First-principles data

According to r2SCAN+rVV10, CsLuZn3Se5 in R3m has a volume of 26 Å³ per atom.

At the r2SCAN+D4 level, Br3I9Li6Mo2 in P-62m, #189 shows a volume of 30 Å³ per atom.

According to DFT-r2SCAN, cubic Na3SbSe4 has a volume of 26 Å³ per atom. In the lab, it shows a volume of 26.38 Å³/atom (diffraction).

At the DFT-PBE level, orthorhombic tridymite (O2Si) in C2221, #20 (+1% uniaxial strain parallel to [010]) shows a volume of 16 Å³ per atom. Experiment gives unstrained O2Si (C2221) a volume of 15.08 Å³/atom (diffraction).

At the DFT-PBE level, Ge4Pt4Tm3 in Immm, #71 shows a volume of 19 Å³ per atom.

According to DFT-r2SCAN, alpha-Ti in P63/mmc has a volume of 17 Å³ per atom. Experimentally, it has a volume of 17.66 Å³/atom (diffraction).

According to DFT-r2SCAN, YCu3Cr4O12 in Im-3 has a volume of 10 Å³ per atom.

At the DFT-r2SCAN level, Mn2ZnP2 in P-4m2 shows a volume of 18 Å³ per atom.

According to r2SCAN+rVV10, BeTe4Zn3 in P-43m, #215 has a volume of 27 Å³ per atom.

At the DFT-r2SCAN level, scheelite O4SrW shows a volume of 15 Å³ per atom.

At the PET-OMAD-S (machine-learned potential) level, Pt7Sb in Fm-3m, #225 shows a volume of 16 Å³ per atom.

According to DFT-r2SCAN, Ca2O4V in Cmce, #64 (without spin polarization) has a volume of 12 Å³ per atom.